| Formula | Space group | System | Functional | Remark | Result | observed |
|---|---|---|---|---|---|---|
| Ti3Au | P4/mmm | -1% biaxial strain parallel to (001) | HSE12s | - | lowest optical phonon at the zone centre (negative if imaginary) 105.3 cm⁻¹ | - |
| Rh7In3 | C2/m | - | r²SCAN | - | reflectance (450 nm) 64 %; reflectance (550 nm) 62 %; reflectance (633 nm) 67 %; reflectance (650 nm) 68 % | - |
| LiIrCdH6 | F-43m | Ir-193 Mossbauer data | r²SCAN | - | isomer shift against Ir metal (Ir) 0.39 mm/s; quadrupole splitting (Ir) 0.00 mm/s | - |
| RuAl (110) coating on VC (110) | - | - | r2SCAN+rVV10 | - | spacing 1.61 Å | - |
| BaMg2Ti2O7 | Imm2 | (010) surface, ending in BaO over TiO2, from the bulk band edges | r²SCAN | - | surface ionization energy 3.38 eV | - |
| Sc2Ta2C3N(01-18) surface | R-3m | - | r²SCAN | - | surface energy 1.58 J/m2 | - |
| Ba5SrO6 | C2/m | substitutional potassium impurity at the barium site (K_{Ba}), on the 4g position, fractional coordinates 0, 0.34, 0 | r2SCAN with HSE06 band edges | further charges may be stable | unpaired electrons (charge 0) 1; unpaired electrons (charge -1) 0.00 | - |
| NbV2Pd3 | P4/mmm | - | OFR2 | doubtful: it includes the strain energy of another functional's geometry | energy of formation -0.23 eV/atom | - |
| Rb2PdI2Br4 | I4/mmm | - | HSE | - | computed band gap 1.05 eV | - |
| Nb2V4Zn3N3 | C2/c | - | r²SCAN | - | resistivity times mean free path along worst axis 36.3 ×10⁻¹⁶ Ω m² | - |
| Rb2NiAuBr6 | I4/mmm | - | r2SCAN+U+rVV10 | - | electron density of states mass 4.7 m_e; effective density of conduction states at 300 K 2.6e+20 per cm³; distance to the next conduction band of its spin 0.56 eV; hole mass 0.46 m_e; hole density of states mass 1.6 m_e; effective density of valence states at 300 K 5e+19 per cm³ | - |
| Hf2CrZn | P4/mmm | - | SCAN | - | density of states within about 0.2 eV of the Fermi level 0.968 states/eV per atom; mean Fermi velocity 3.162 10⁵ m/s | - |
| KPbMnCl6 | C2/c | - | r2SCAN+U+rVV10 shifted to the HSE06 gap | - | refractive index at long wavelengths 1.88; electronic permittivity 3.52; refractive index at 589 nm 1.77; birefringence at long wavelengths 0.178; birefringence at 589 nm 0.136; onset of direct absorption at 1 per μm 1.82 eV | - |
| BaSrMg4Au2Ag2 | Amm2 | - | MACE-MPA-0 (machine-learned potential) | - | shear modulus (Hill average) 16.21 GPa; Young's modulus (Hill average) 42.47 GPa; highest zone-centre vibration of the computed cell 231.2 cm⁻¹; energy of mixing from BaMg2AuAg and SrMg2AuAg in the I4mm structure 1.898 meV/atom; Poisson's ratio (Hill average) 0.310; longitudinal speed of sound in a polycrystal 3.122 km/s | - |
| Ga2SiO5 | Pnma | (010) surface | r²SCAN | - | surface ionization energy 8.19 eV | - |
| Sr2NiRuGa6 | C2/m | - | r²SCAN | - | energy of formation -0.44 eV/atom | - |
| Ir3W gate electrode on amorphous HfO2 | - | - | r²SCAN | a learned potential made the glass; this method failed a lab check: effective work function on HfO₂ | effective work function 4.69 eV | - |
| Co2Ir | Cmcm | - | r²SCAN | - | sizes of spin moments (with spin-orbit coupling, Co) 2.02 μB; sizes of spin moments (with spin-orbit coupling, Ir) 0.72 μB; net spin moment (with spin-orbit coupling) 4.49 μB per formula unit | - |
| Li2Sn2S3 | C2/m | - | r2SCAN+rVV10 | - | energy of formation -0.85 eV/atom | - |
| ErSF(101) surface | P4/nmm | top layer S, then F, from the bulk band edges | HSE | 4f levels left out | surface ionization energy 7.02 eV | - |
| CsTiSe2S | P-1 | - | r2SCAN+rVV10 | - | mean Bader charge (Cs) 0.82 e; mean Bader charge (Ti) 1.75 e; mean Bader charge (Se) -0.77 e; mean Bader charge (S) -1.02 e | - |
| C1b MnRhSb | - | - | GGA-PBEsol | - | current weighted mean free path at 300 K 5.5 nm; currents spin polarisation towards the majority 50 % | - |
| (C3H6O)(Br2) | C2/c | - | r2SCAN+rVV10 | - | field gradient Vzz (O) -13.6 ×10²¹ V/m²; field gradient's asymmetry (O) 0.14; quadrupole coupling size (O) 8.42 MHz; highest NQR line (O) 2.52 MHz; field gradient Vzz (Br) 98.9 ×10²¹ V/m²; field gradient's asymmetry (Br) 0.02 | - |
| Rb6U2Mo4O21 | P-1 | - | r²SCAN | - | energy above hull 0.0 meV/atom; cohesive energy 5.49 eV/atom; density 4.76 g/cm³; formation energy with spin-orbit coupling -2.536 eV/atom | - |
| SrTiN2 | P4/nmm | - | HSE | - | computed smallest direct gap 1.919 eV | band gap = 1.63 eV (polycrystal, optical absorption edge) |
| Ti2CuGa | P4/mmm | - | r²SCAN | - | bulk modulus 130 GPa | - |
| Au5Al | C2/m | - | r²SCAN | - | resistivity times mean free path along worst axis 12.3 ×10⁻¹⁶ Ω m² | - |
| LaRh2In2B | P4/mmm | on the lattice of LaCo2In2B | PET-OMat-S (machine-learned potential) | - | lowest optical phonon at the zone centre (negative if imaginary) 91.45 cm⁻¹ | - |
| YbGa5 | I4/mmm | - | r²SCAN | - | plasma frequency 4.53 eV; rms Fermi velocity 6.97 ×10⁵ m/s; resistivity times mean free path 18.1 ×10⁻¹⁶ Ω m²; lowest plasma frequency 2.51 eV; highest plasma frequency 5.25 eV; resistivity times mean free path along best axis 14.0 ×10⁻¹⁶ Ω m² | - |
| UIr | Cmcm | - | r²SCAN | - | states at the Fermi level per eV per atom of its element (U 6d) 0.58; states at the Fermi level per eV per atom of its element (U 5f) 1.95; states at the Fermi level per eV per atom of its element (Ir 5d) 0.20 | - |
| KPrPdO3 | C2/m | - | r2SCAN+SOC | The undoped crystal's own electrons and holes change the coefficient by 10 μV/K or more up to 10¹⁸ per cm³ at 600 K and up to 10²⁰ at 900 K, and the second set's often at heavier doping and lower temperature too. Those values, of which some even have their sign reversed, hang on the gap, and on giving electrons and holes the same relaxation time. r2SCAN usually makes a gap too narrow. In the DFT code and without spin-orbit coupling, HSE06 gives these bands a gap of 2.33 eV | undoped Seebeck coefficient (600 K) -541 μV/K; undoped Seebeck coefficient (900 K) -385 μV/K | - |
| CrTeI | P21/m | - | r²SCAN | - | magnetisation μ0M in r2SCAN 0.00 T | - |